| Compound | Symmetry | System | Functional | Remark | Result | expt. |
|---|---|---|---|---|---|---|
| monoclinic PbGe(PO4)2 | C2/c | (100)-oriented surface, outermost layer a half-occupied layer of Pb, subsurface O, from the bulk band edges | DFT-r2SCAN | - | surface electron affinity χ 1.34 eV | - |
| orthorhombic Na2PdO2 | Immm | Cl_O defect | r2SCAN with HSE06 band edges | further charges may be stable | unpaired electron number in the q = +1 state 0.00; unpaired electron number in the q = 0 state 1 | - |
| monoclinic ZrO2 | P21/c | - | DD-r2SCANH with spin-orbit coupling | - | theoretical bandgap energy 5.96 eV | band gap 5.5 eV |
| tetragonal CdIn2O4 | I41/amd | Cr_In defect, 1/8 substitution | DFT-r2SCAN | - | a 6.456 Å; lattice parameter c 9.122 Å; average bond length at the dopant site (6 nearest neighbors) 2.034 Å; volume change per atom -2.373 % | - |
| Cs2VI5Cl | Cm | - | r2SCAN+U+rVV10 | - | ħω_p 0.33 eV; √⟨v_F²⟩ 0.94 ×10⁵ m/s; figure of merit ρ0λ 493 ×10⁻¹⁶ Ω m²; smallest intraband plasma frequency 0.27 eV; plasma frequency along the direction where it is highest 0.39 eV; resistivity–mean free path product along the best axis 417 ×10⁻¹⁶ Ω m² | - |
| tetragonal Ag3TlGa2S6 | I-4 | - | DFT-PBEsol | - | mh* (harmonic average over directions) 0.187 mₑ; G_VRH 18.97 GPa; E_VRH 51.96 GPa; elastic stiffness c11 83.19 GPa; elastic stiffness c12 59.68 GPa | - |
| W3Ni on a-ZrO2 | - | - | r2SCAN with HSE06 band edges | a learned potential made the glass; doubtful | Schottky barrier to the valence band 3.795 eV | - |
| beta-Fe2O(PO4) | I41/amd | (101) surface, ending in O over 3 O and, on the other side, ending in O over 3 Fe | DFT-r2SCAN | - | average surface formation energy 1.71 J/m²; directionally averaged mean tensile surface stress f 2.3 N/m | - |
| tetragonal LaAgZnAl2 | I-4m2 | - | DFT-r2SCAN | - | ⟨ε2^inter⟩ (800–2500 nm) 21 | - |
| monoclinic RbEuAsS3 | P21/c | - | r2SCAN+rVV10 | - | effective electron mass at 5° to the [101] direction 1.3 mₑ; effective electron mass at 3° to the [10−1] direction 1.6 mₑ; me*[010] 3.2 mₑ | - |
| tetragonal Ag2ZnO4 | I41/a | - | r2SCAN shifted to the HSE06 gap | - | theoretical optical absorption onset relative to Eg 0.09 eV; direct optical absorption onset E_onset at 10 μm⁻¹ 2.47 eV; direct optical absorption coefficient α at λ = 589 nm 0.00 per μm; photovoltaic efficiency limit of a 0.5 μm film from direct optical transitions 16.3 % | - |
| I4/mmm Ba2ZnN2(001) on P-43m Cu3NbSe4(100) | - | - | r2SCAN+rVV10 with HSE06 band edges | - | valence band offset (Ba2ZnN2 relative to Cu3NbSe4) 1.38 eV; conduction band offset (Ba2ZnN2 relative to Cu3NbSe4) 0.420 eV | - |
| Cm AlGa3N4(010) [wurtzite (11-20)] covered by Pm-3m NdZn(110) | - | - | r2SCAN+rVV10 | this method failed a lab check: work of separation | ideal work of separation 1.99 J/m² | - |
| tetragonal Cs4InF5 | I4 | - | optB88-vdW | - | electron band mass 0.94 mₑ | - |
| HfCu2Ga3 | Cmmm | - | DFT-r2SCAN | - | Fermi-level density of states g(EF) in the presence of SOC 0.31 per eV per atom | - |
| monoclinic CoNi2Sn4 | C2/m | - | DFT-PBEsol | - | theoretical bandgap energy 0.00 eV | - |
| P63/mmc GaS(0001) covered by Pnma GeSe(100) | - | - | r2SCAN+rVV10 | - | ideal work of separation 0.272 J/m²; minimum atom–atom distance between film and substrate 3.39 Å; interface dipole potential step ΔV 0.0744 eV | - |
| orthorhombic YbFeON | Pca21 | - | DFT-HSE06 | - | theoretical direct gap Eg^dir 0.16 eV | - |
| LaAcO2Te | I4mm | at 600 K | DFT-r2SCAN | - | cubic-to-harmonic force ratio in percent at classical thermal displacements 21; percent 4-phonon contribution to τ⁻¹ of heat-carrying phonons 18; coherence contribution to lattice thermal conductivity in percent 5 | - |
| Nb(110) on MoB(112) (α-MoB structure) | - | - | r2SCAN+rVV10 | - | interface spacing 1.83 Å | - |
| monoclinic CuCd(SeO3)2 | P21/c | - | revTPSS | - | Cu spin magnetic moment ms 0.63 μB | - |
| orthorhombic SbSF | Pnma | - | r2SCAN+rVV10 | - | electron band mass 0.35 mₑ | - |
| TiFeP | Pnma | - | DFT-r2SCAN | metallic, and in good metals electrons carry most of the heat | bulk-to-shear modulus ratio 1.51; longitudinal sound velocity vL 7.30 km/s; vt 4.33 km/s; average speed of sound 4.80 km/s; ΘD 614 K; amorphous limit of the lattice thermal conductivity 1.6 W/(m·K) | - |
| monoclinic Zr5TiRh6 | C2/m | - | DFT-r2SCAN | - | unscreened free-carrier plasma energy ħω_p 3.57 eV; minimum principal-axis bare plasma energy ħω_p,min 2.38 eV; lowest plasmon energy 12.30 eV; solar-weighted absorptance of an optically thick sample 44 %; daylight transmittance of a 10 nm film 21 %; width of the hyperbolic region 0.00 eV | - |